Calculated properties

When CuRhScZr [F$\bar{4}$3m, No. 216] (+2.25% isotropic strain within the (001) plane) is calculated with PBEsol, the volume is 17.0 Å³ per atom. When C$_{2}$H$_{8}$Li$_{2}$N$_{8}$O$_{8}$ [C2/c, No. 15] is calculated with r²SCAN+rVV10, the volume is 8.8 Å³ per atom. As measured, it has a volume of 9.12 Å³/atom (153 K, diffraction).